Calculated properties

compound	space group	case	method	remark	result	measured
MnWO4 (manganese(II) tungstate)	P2/c	-	PBE, under hydrostatic pressure	-	bulk elastic modulus 117 GPa	bulk modulus = 131 GPa (single crystal, high-pressure single-crystal diffraction of Macavei and Schulz)
TiTaMo<sub>2</sub>	Pmmm, No. 47	-	MS-PBEl	-	V/N 16.2 Å^3/atom	-
Ba<sub>2</sub>MnGa<sub>2</sub>O<sub>6</sub>	R-3m, No. 166	-	PBEsol	-	magnetic moment 0.27 μB per atom	-
Sr<sub>2</sub>RuO<sub>4</sub>	I4<sub>1</sub>/acd, No. 142	-	r²SCAN	-	Fermi-level DOS projected onto Sr 4d orbitals (per eV per Sr atom) 0.028; Fermi-level DOS projected onto Ru 4d orbitals (per eV per Ru atom) 0.99; Fermi-level DOS projected onto O 2p orbitals (per eV per O atom) 0.10	-
Ba3Ag2S4	C2/m	electrons	HSE06 with spin–orbit coupling	-	thermoelectric power at 600 K and a carrier density of 1e+18 cm⁻³ -505 uV/K; thermoelectric power at 600 K and a carrier density of 1e+19 cm⁻³ -315 uV/K; thermoelectric power at 600 K and a carrier density of 1e+20 cm⁻³ -170 uV/K; thermoelectric power at 600 K and a carrier density of 1e+21 cm⁻³ -49 uV/K	-
Pd3Co2CuIn6	R-3	-	r²SCAN	-	frequency of the lowest Γ-point optical mode (negative values denote imaginary frequencies) 46.08 cm-1	-
ordered Ba<sub>0.25</sub>Sr<sub>0.75</sub>Pd<sub>2</sub>	R3m, No. 160	-	r²SCAN	-	DOS at the Fermi level 0.29 per eV per atom	-
NbVO<sub>5</sub>	P4/n, No. 85	-	r2SCAN+rVV10	-	magnetic moment 0.00 μB per atom	-
LiPaN<sub>2</sub>	I4<sub>1</sub>/amd, No. 141	-	r²SCAN	-	average Bader charge of Li 0.88 e; average Bader charge of Pa 2.56 e; average Bader charge of N -1.72 e	-
MnTiTe<sub>2</sub>	P-6m2, No. 187	-	r²SCAN	-	V/N 23.6 Å^3/atom	-
PuSi	F-43m, No. 216	-	PBEsol	not the ground state	density of electronic states g(E) within roughly 0.2 eV on either side of the Fermi level 5.597 states/eV per atom; ⟨v<sub>F</sub>⟩ 0.723 10⁵ m/s; electron spin polarization in an energy window around E<sub>F</sub> 79.65 %; max. atomic spin moment m<sub>s</sub> 4.665 μ_B; total-energy difference E − E_Pnma 1322 meV/atom	-
CaPd<sub>4</sub>	I4/m, No. 87	-	r²SCAN	-	V<sub>zz</sub>(Ca) -0.24 ×10²¹ V/m²; EFG asymmetry (Ca) 0.00; absolute value of eQV_zz/h at the calcium nucleus 0.239 MHz; highest ν<sub>NQR</sub>(Ca) 0.051 MHz; V<sub>zz</sub>(Pd) 4.13 ×10²¹ V/m²; EFG asymmetry (Pd) 0.14	-
Ge	-	H<sub>i</sub>–Sn<sub>Ge</sub>	HSE06	-	binding energy of the complex (isolated defects minus complex) for p-type limit, E<sub>F</sub> = E<sub>v</sub> -0.04 eV; binding energy of the complex (isolated defects minus complex) for E<sub>F</sub> = E<sub>v</sub> + E<sub>g</sub>/2 -0.04 eV; binding energy of the complex (isolated defects minus complex) for n-type limit, E<sub>F</sub> = E<sub>c</sub> 0.05 eV; binding energy of the complex (isolated defects minus complex) for neutral defects 0.06 eV	-
AlGaSb2	R3m	1 + 1 superlattice	r²SCAN	-	ρ 4.842 g cm⁻³; average nearest-neighbor distance 2.662 angstrom; cell length a 4.354 angstrom; c lattice constant 21.32 angstrom; average distance from Ga to its 4 nearest neighbors 2.663 angstrom; average distance from Al to its 4 nearest neighbors 2.669 angstrom	-
ordered W<sub>0.5</sub>Mo<sub>0.5</sub>Rh	I4/mmm, No. 139	-	PET-OMAD-S (machine-learned potential)	-	frequency of the lowest Γ-point optical mode (negative values denote imaginary frequencies) 132.2 cm-1	-
MgMnVS<sub>4</sub>	Imm2, No. 44	T/K = 300	r²SCAN	-	cutoff frequency for 50% of the phonon heat transport in 100 nm grains 63 cm-1; cutoff frequency for 90% of the phonon heat transport in 100 nm grains 160 cm-1	-
Si2ON2	Cmc21	Cu on Si's site	HSE06	-	(2-/3-) triple acceptor level above the valence band 5.62 eV; (2-/3-) triple acceptor level below the conduction band 0.97 eV	-
FrHCl<sub>6</sub>	C2/m, No. 12	-	r2SCAN+rVV10	-	minimum hydrogen–chlorine bond distance d<sub>min</sub> 1.55 angstrom; closest Cl–Cl contact distance 2.04 angstrom; minimum francium–chlorine bond distance d<sub>min</sub> 3.59 angstrom	-
LaNi<sub>4</sub>Zn	Cmmm, No. 65	-	r²SCAN	-	unscreened Drude ħω_p 4.16 eV; lowest principal unscreened plasma frequency 3.93 eV; energy of the lowest plasmon mode 12.51 eV; −ε′/ε″ (633 nm) 0.30; fraction of incident sunlight absorbed by an opaque specimen 37 %; T<sub>lum</sub> (film thickness 10 nm) 22 %	-
CdCo2Br6	C2/m	-	r2SCAN+U+rVV10	-	energy above the convex hull 74 meV/atom; ρ 4.46 g cm⁻³	-
Mn2VSbO6	P21/c	-	r2SCAN+U	-	average on-site force constant of Mn 131 N/m; average on-site force constant of V 288 N/m; average on-site force constant of Sb 567 N/m; average on-site force constant of O 203 N/m	-
RbCdYCl<sub>6</sub>	P312, No. 149	-	HSE06+BSE	-	E<sub>B</sub> of the lowest-lying direct exciton 1.339 eV; optical gap (lowest bright exciton) 4.251 eV; real part of the complex refractive index at 589 nm with excitonic effects 1.792	-
Rb<sub>2</sub>PtH<sub>4</sub>	P4<sub>2</sub>/mnm, No. 136	electrons as charge carriers	r2SCAN with spin–orbit coupling	-	maximum power factor per unit relaxation time (PF/τ) at 300 K 16 ×10¹⁰ W/(m K² s); maximum power factor per unit relaxation time (PF/τ) at 600 K 32 ×10¹⁰ W/(m K² s); maximum power factor per unit relaxation time (PF/τ) at 900 K 42 ×10¹⁰ W/(m K² s)	-
Ta5W4Ru	P4/mmm	(110) surface, 9.0 Å film	SCAN+rVV10	doubtful: it includes the strain energy of another functional's geometry	surface formation energy 3.31 J/m^2	-
BaRh<sub>6</sub>Sb<sub>4</sub>	P-6m2, No. 187	-	r²SCAN	-	density of states at the Fermi level with spin-orbit coupling 0.56 per eV per atom	-
Ho<sub>3</sub>ReO<sub>7</sub>	C222<sub>1</sub>, No. 20	-	r²SCAN	-	largest local spin moment inside an atomic sphere, neglecting 4f moments 0.83 μ_B; mean spin splitting ⟨ΔE<sub>s</sub>⟩ of the filled bands (topmost 1 eV) 0.013 eV; splitting between spin-up and spin-down bands averaged over the bottom 1 eV of empty states 0.004 eV; E(best non-AM order) − E(best AM order) 1.9 meV per magnetic atom	-
CuAu<sub>5</sub>	P-62m, No. 189	-	r²SCAN	-	ρλ along the worst axis 9.54 ×10⁻¹⁶ Ω m²	-
Y4Te7	P-42m	-	r2SCAN+rVV10	-	Y 4d PDOS per atom integrated over occupied states 2.0; Te 5s PDOS per atom integrated over occupied states 1.7; Te 5s-band center vs. E<sub>F</sub> (occupied states) -11.83 eV; Te 5p PDOS per atom integrated over occupied states 4.5; Te 5p-band center vs. E<sub>F</sub> (occupied states) -3.48 eV	-
a-C<sub>43</sub>H<sub>26</sub>B<sub>23</sub>Si<sub>8</sub> (ρ = 2.093 g/cm³)	-	-	r2SCAN+rVV10	a learned potential made the glass	harmonic phonon specific heat at 500 K 1.52 J g⁻¹ K⁻¹; harmonic phonon specific heat at 600 K 1.69 J g⁻¹ K⁻¹	-
CoGe<sub>2</sub>	Cmce, No. 64	-	r²SCAN	-	Fermi-level DOS projected onto Co 3d orbitals (per eV per Co atom) 0.62; Fermi-level DOS projected onto Ge 4s orbitals (per eV per Ge atom) 0.041; Fermi-level DOS projected onto Ge 4p orbitals (per eV per Ge atom) 0.13	-
AuSn<sub>2</sub>Bi	R3m, No. 160	-	r2SCAN+rVV10	-	Bi 6s PDOS per atom integrated over occupied states 1.8; Bi 6s-band center vs. E<sub>F</sub> (occupied states) -10.81 eV; Bi 6p PDOS per atom integrated over occupied states 3.1; Bi 6p-band center vs. E<sub>F</sub> (occupied states) -2.75 eV	-
NiZn<sub>2</sub>Si<sub>2</sub>	C2/m, No. 12	-	r²SCAN	-	minimum nickel–silicon bond distance d<sub>min</sub> 2.31 angstrom; minimum nickel–zinc bond distance d<sub>min</sub> 2.45 angstrom; minimum zinc–silicon bond distance d<sub>min</sub> 2.46 angstrom	-